Calculated properties

Q: What does HSE06 give for WCuKS4 (space group I-4)?
A: The calculated energy gap is 2.29 eV.

Q: What does HSE06 give for Zr3W3N4 (space group C2)?
A: The calculated energy gap is 0.00 eV.

Task: estimate the HSE06 result for Au2PSe (space group R-3m).
Answer: calculated energy gap 0.00 eV

Q: What does HSE06 give for AlAcLi2O4 (space group I-42m)?
A: The calculated energy gap is 5.88 eV.

Q: What does HSE06 give for ordered Cd0.2Zn0.8O (space group I-4m2)?
A: The calculated energy gap is 1.90 eV.

Q: What does HSE06 give for ThCs2O3 (space group C2/m)?
A: The calculated energy gap is 4.38 eV.

Task: estimate the HSE06 result for Ni2Se3O8 (space group C2/c).
Answer: calculated energy gap 4.61 eV

Task: estimate the r²SCAN result for HgAsF6Cl (space group C2).
Answer: calculated energy gap 2.64 eV

Q: What does r²SCAN give for a (010)-oriented surface of CdNaAs (space group Pnma) (8.9 Å film)?
A: The calculated energy gap is 0.48 eV.

Task: estimate the HISS result for TiHfSi (space group P4/nmm).
Answer: calculated energy gap 0.00 eV

Task: estimate the WC result for ZnPtMg2 (space group P4/mmm).
Answer: calculated energy gap 0.00 eV

Q: What does r²SCAN give for MgLiBN2 (space group I-4m2)?
A: The calculated energy gap is 2.98 eV.

Task: estimate the HSE06 result for CuPd2CaAs (space group P4/nmm).
Answer: calculated energy gap 0.00 eV

Q: What does r²SCAN give for La3Rh2Zn (space group P4/mmm)?
A: The calculated energy gap is 0.00 eV.

Task: estimate the r²SCAN result for PtCr2N (space group Pmmn).
Answer: calculated energy gap 0.00 eV

Task: estimate the HSE06 result for Td-MoTe2.
Answer: calculated energy gap 0.00 eV
When MoTe2 (2H hexagonal, P63/mmc) is measured, the band gap is 0.83 eV.